Simulation summary

With HSE06, we obtain for KInSb3P in No. 62 a calculated E_gap of 0.16 eV.
Calculations on Sr3InP in No. 12 with r2SCAN+rVV10 yield a minimum In–In interatomic distance of 2.88 Å and a nearest-neighbour Sr–P distance of 2.95 Å.
With r²SCAN, we obtain for CaYMg2Au4 in No. 166 an unscreened plasma energy of the conduction electrons of 6.04 eV, a lowest-energy plasmon of 11.64 eV, a −Re(ε)/Im(ε) at a wavelength of 633 nm of 2.2, a solar absorptance of an opaque sample of 21 %, a T_vis of a 10 nm film of 49 % and a width of the hyperbolic frequency range of 0.00 eV.
With r²SCAN, we obtain for the interface between ZrPt3 and AlAs(110) an interface energy E_int of 0.70 J/m^2.
Experimentally, MnNi3 (Pm-3m) has an ordered moment of 3.2 μB (for Mn, ordered alloy). With LDA, we obtain for L12 MnNi3 an average DOS within approximately ±0.2 eV of the Fermi level of 1.051 states/eV per atom, an average Fermi velocity of 2.595 10⁵ m/s, a spin polarisation near the Fermi level of 0.90 % and a largest local magnetic moment (spin contribution) of 3.391 μ_B.
With r²SCAN, we obtain for K4LiCuAsSb in No. 8 an average volume per atom of 31.4 A^3/atom.
Calculations on K2Sn2Se5 in No. 15 (for T = 300 K) with r2SCAN+rVV10 yield a third-order anharmonic force in classically sampled thermal configurations as a percent of the harmonic force of 21, a percentage contribution of four-phonon processes to the scattering of heat-carrying phonons of 13 and a percent of lattice heat conduction due to interband phonon tunneling of 24.
Calculations on Ti5MoRh4 in No. 123 with r²SCAN yield a C11 of 233 GPa, a C12 of 227 GPa, a C13 of 136 GPa, a C33 of 328 GPa, a C44 of 49.5 GPa and a C66 of 56.5 GPa.
When AsO2 (Pnma) is measured, the volume is 13.63 Å³/atom (diffraction). With MACE-MPA-0 (machine-learned potential), we obtain for AsO2 in C2/c an average volume per atom of 11.3 A^3/atom.
With r²SCAN, we obtain for MgZn3Se3Te in No. 44 a me* of 0.15 m₀.
Calculations on YCo(BO3)2 in No. 13 with r2SCAN+U yield a formation enthalpy of -2.48 eV/atom.
Calculations on ZrSb(PO4)3 in No. 161 with r²SCAN yield a VB1–VB2 splitting of 0.00 eV.
Calculations on YSc2Zr in No. 12 with r²SCAN yield a normalized volume derivative of the magnetic moment, (V/M)(dM/dV) of 1.25 and a bulk modulus (K) of 52.5 GPa.
With SCAN+rVV10, we obtain for LiFeSn2O6 in No. 146 (parallel magnetic moments) a largest local magnetic moment (spin contribution) of 4.105 μ_B.
Calculations on CsBe4As3 in No. 123 with r²SCAN yield a c33 of 79.19 GPa, a c44 of 32.72 GPa, an isotropic Poisson ratio (VRH) of 0.203, a polycrystalline P-wave velocity of 4.788 km s⁻¹, a vt (polycrystal) of 2.924 km s⁻¹ and a θD from elastic constants of 360.7 K.
Calculations on CaRh3B2 in P6/mmm with r²SCAN yield a Ca-site Vzz of 5.57 ×10²¹ V/m², a calcium electric field gradient (EFG) asymmetry parameter of 0.00, a magnitude of e²qQ/h at the Ca site of 5.49 MHz, a highest nuclear quadrupole resonance frequency of calcium of 1.18 MHz, a Rh-site Vzz of 2.41 ×10²¹ V/m² and a rhodium electric field gradient (EFG) asymmetry parameter of 0.99.
Calculations on WRh4Pt4 in No. 139 with r²SCAN yield a density of states at the Fermi level with spin-orbit coupling of 0.94 per eV per atom and an E_coh (SOC) of 5.67 eV/atom.
Calculations on a neutral Se monovacancy in tetragonal copper cadmium germanium selenide (under selenium-rich conditions) with r²SCAN yield an energy of formation with atoms fixed at their unrelaxed positions of 3.09 eV and a change in total magnetization of 0.0 μ_B.
With GGA-PBEsol, we obtain for NbCoGe in No. 62 an average DOS within approximately ±0.4 eV of the Fermi level of 0.611 states/eV per atom.
Calculations on non-crystalline (HfO2)0.724(SiO2)0.195(Bi2O3)0.081 with r2SCAN+rVV10 (remark: a learned potential made the glass) yield an optical dielectric constant of 4.12 and a static dielectric constant of 18.1.
With r²SCAN, we obtain for SrPtZn in No. 187 an average DOS within approximately ±0.2 eV of the Fermi level of 0.370 states/eV per atom, a Drude plasma energy ħω_p averaged over directions of 4.946 eV, a free-carrier plasma energy in the ab plane of 5.432 eV, an intraband plasma energy for polarisation parallel to the c axis of 3.793 eV, a direction-averaged ρλ of 16.85 10⁻¹⁶ Ω m² and a basal-plane ρλ of 14.63 10⁻¹⁶ Ω m².
Calculations on MgIrF6 in No. 148 with r²SCAN (remark: without LO-TO splitting) yield a top zone-centre optical mode of 652 1/cm.
With r²SCAN, we obtain for K2Pt(CN)4Br2 in P21/c a bulk modulus of 14 GPa.
Calculations on Y3Pd7Ge4 in C2/m with r²SCAN yield a Fermi-level density of states of 0.49 per eV per atom.